Simulation summary

With hybrid DFT (HSE06), we obtain for the point defect V_N in ordered Ga0.75Al0.25N (#8) (on the 2a site, fractional coordinates 0.44, 0, 0.77) a (0/1−) level relative to the valence band maximum of 3.45 eV and a (0/1−) level's depth below the conduction band minimum of 0.28 eV. Calculations on a F-43m InSb(100)/F-43m CdTe(100) stack, lattice match 2 with r2SCAN+rVV10 yield a valence band offset of InSb with respect to CdTe of 0.39 eV. As measured, the interface of InSb with CdTe has a valence band offset of 0.87 eV (in size, (100) face, room temperature deposit, not ordered, abrupt interface, soft X-ray photoemission). With r2SCAN-L, we obtain for Tl3VS4 (I-43m) an E_form of -0.76 eV atom⁻¹. Calculations on BaMg9Zn2 (#141) with DFT (r2SCAN) yield an elastic stiffness constant C11 of 81.6 GPa, an elastic stiffness constant C12 of 19.1 GPa, an elastic stiffness constant C13 of 15.7 GPa, an elastic stiffness constant C33 of 79.6 GPa, an elastic stiffness constant C44 of 31.6 GPa and an elastic stiffness constant C66 of 31.9 GPa. With rev-vdW-DF2, we obtain for Li2ZrBr6 (#162) an atomic volume of 26.6 Å^3/atom. Calculations on Cu3AsSe2S2 (Fmm2) with r2SCAN + spin-orbit coupling (remark: The undoped crystal's own electrons and holes change the coefficient by 10 μV/K or more up to 10²¹ per cm³ at 300 K, up to 10²¹ at 600 K and up to 10²¹ at 900 K, and the second set's often at heavier doping and lower temperature too. Those values hang on the overlap, and on giving electrons and holes the same relaxation time. r2SCAN can close a real gap) yield an intrinsic conductivity per unit relaxation time (σ/τ) at room temperature of 33 ×10¹⁸ per Ω m s, an intrinsic conductivity per unit relaxation time (σ/τ) at T = 600 K of 37 ×10¹⁸ per Ω m s and an intrinsic conductivity per unit relaxation time (σ/τ) at T = 900 K of 43 ×10¹⁸ per Ω m s. Calculations on AlV14N15 (R3m) with DFT (r2SCAN) yield a bulk modulus K of 351 GPa. With DFT (r2SCAN), we obtain for WMoSn (#139) an average partial charge on tungsten by Bader partitioning of 0.06 e, an average partial charge on molybdenum by Bader partitioning of 0.01 e and an average partial charge on tin by Bader partitioning of -0.07 e. With mBJ, we obtain for BeTe (F-43m) (+1.6% biaxial strain in the (111) plane) an electron effective mass m* of 0.41 m_e. With r2SCAN with spin-orbit coupling, self-consistent, we obtain for YCo5 (Imma) a K (self-consistent r2SCAN+SOC) of 3.12 MJ/m³ and a MCA energy per magnetic atom calculated self-consistently with r²SCAN of 0.323 meV. Calculations on BiSc3S6 (#11) with hybrid DFT (HSE06) yield an atomic volume of 20.9 Å^3/atom. Calculations on Rh8Ir2Pt (#12) with DFT (r2SCAN) yield a 400–700 nm absorption cross section per volume of a sphere in water in the small-particle limit of 6.4 μm²/μm³ and a 700–1350 nm absorption cross section per volume of a sphere in water in the small-particle limit of 1.5 μm²/μm³. Calculations on HfRu5Ga4 (#123) with DFT (r2SCAN) yield a CIELAB lightness L* of 71, a colour parameter a* of -4, a yellowness (b*) of -2 and a CIELAB chroma C* of 4. Calculations on RbUO3I (P21/m) with r2SCAN+rVV10 yield an electric field gradient V_zz at I of -18.8 ×10²¹ V/m², a quadrupole asymmetry parameter for iodine of 0.10, an I quadrupolar coupling magnitude of 313 MHz and a highest zero-field quadrupole resonance frequency of the I nuclei of 93.8 MHz. With DFT (r2SCAN), we obtain for SrRuAl4 (#51) an intraband plasma frequency of 4.06 eV, an RMS Fermi velocity of 5.32 ×10⁵ m/s, a product of electrical resistivity ρ and carrier mean free path λ of 17.1 ×10⁻¹⁶ Ω m², a ħω_p,min of 2.28 eV, a maximum plasma frequency of 5.04 eV and a best-axis ρλ of 11.4 ×10⁻¹⁶ Ω m². With GW (G0W0@r2SCAN), we obtain for La4Se3S3 (Pm) (1 + 1 superlattice) a strong-absorption onset (α = 10 μm⁻¹) of 3.156 eV, a R at 589 nm of 24.41 %, a RI at 589 nm of 2.953, an optical extinction coefficient at a wavelength of 589 nm of 0.028, a RI at 193 nm of 2.438 and an optical extinction coefficient at a wavelength of 193 nm of 2.093. Calculations on NiRh5In6 (#10) with DFT (r2SCAN) yield an electric field gradient V_zz at Ni of 0.49 ×10²¹ V/m², a quadrupole asymmetry parameter for nickel of 0.13, a Ni quadrupolar coupling magnitude of 1.92 MHz and a highest zero-field quadrupole resonance frequency of the Ni nuclei of 0.964 MHz. With DFT (r2SCAN), we obtain for Y2GeO4(CO3) (#2) a bulk modulus K of 131 GPa. With DFT (r2SCAN), we obtain for alpha-PbAlO(BO3) an electron Fröhlich parameter α_e of 2.55, a binding energy of the electron polaron of 156 meV, a m*_pol (electron) of 1.4 m_e, a hole Fröhlich parameter α_h of 3.14, a hole polaron binding energy of 195 meV and a hole polaron effective mass of 2.5 m_e. Calculations on n-type carriers in Ca3AsCl3 (#221) with r2SCAN + spin-orbit coupling yield a S (900 K, doping 1e+18 cm⁻³) of -681 uV/K, a S (900 K, doping 1e+19 cm⁻³) of -483 uV/K, a S (900 K, doping 1e+20 cm⁻³) of -288 uV/K and a S (900 K, doping 1e+21 cm⁻³) of -118 uV/K. With r2SCAN + spin-orbit coupling, we obtain for NaBaP (#189) a S_a (undoped, 600 K) of -208 uV/K, a S_a (undoped, 900 K) of -295 uV/K and an undoped c-axis Seebeck coefficient at 900 K of -255 uV/K. Calculations on a (10-17)-oriented surface of Tl2MgSe2 (#166) with r2SCAN+rVV10 (remark: perhaps lowered by a distortion) yield an E_surf of 0.35 J m-2. Calculations on Fr2RbPuCl6 (#225) with r2SCAN+U yield a Pu spin moment magnitude (with SOC) of 4.53 μ_B and a total spin magnetization with SOC of 4.85 μB per formula unit. Calculations on CsAg2AsO4 (#121) with DFT (r2SCAN) yield an O quadrupolar coupling magnitude of 7.32 MHz and a highest zero-field quadrupole resonance frequency of the O nuclei of 2.06 MHz. Calculations on Ba2GeTe2Se2 (#11) with r2SCAN+rVV10 yield an atomic volume of 33.8 Å^3/atom. As measured, it has a volume of 33.13 Å³/atom (diffraction). With r2SCAN+U and HSE06, we obtain for KCoP3O9 (#188) (remark: signs depend on the cell's orientation) a d22 of -0.6 pC/N. With RPA@PBEsol, we obtain for CoAu2In2 (#156) (remark: doubtful: it includes the strain energy of another functional's geometry) an E_form of -0.01 eV atom⁻¹. Calculations on Ni2BiS (#51) with r2SCAN+rVV10 yield an intraband plasma frequency of 3.31 eV, an RMS Fermi velocity of 3.69 ×10⁵ m/s, a product of electrical resistivity ρ and carrier mean free path λ of 18.7 ×10⁻¹⁶ Ω m², a ħω_p,min of 2.05 eV, a maximum plasma frequency of 4.67 eV and a best-axis ρλ of 9.95 ×10⁻¹⁶ Ω m². Calculations on Tutton salt Tl2Cu(SO4)2·6H2O with DFT (r2SCAN) yield an elastic stiffness constant C11 of 42.7 GPa, an elastic stiffness constant C12 of 20.1 GPa, an elastic stiffness constant C13 of 25.5 GPa, an elastic stiffness constant C22 of 42.7 GPa, an elastic stiffness constant C23 of 17.4 GPa and an elastic stiffness constant C33 of 39.9 GPa. With hybrid DFT (HSE06), we obtain for As on Si's site next to Zn on Si's site in diamond cubic Si (Fd-3m) a total magnetic moment in charge state 0 of 1 μ_B and a total magnetic moment in charge state -1 of 0 μ_B. With HSE06 + spin-orbit coupling, we obtain for n-type carriers in ordered Ba0.5Sr0.5As (#189) a S (300 K, doping 1e+18 cm⁻³) of -417 uV/K, a S (300 K, doping 1e+19 cm⁻³) of -232 uV/K, a S (300 K, doping 1e+20 cm⁻³) of -116 uV/K and a S (300 K, doping 1e+21 cm⁻³) of -41 uV/K. Calculations on PbCd2S2Se (#36) with hybrid DFT (HSE06) yield an E_form of -0.65 eV atom⁻¹.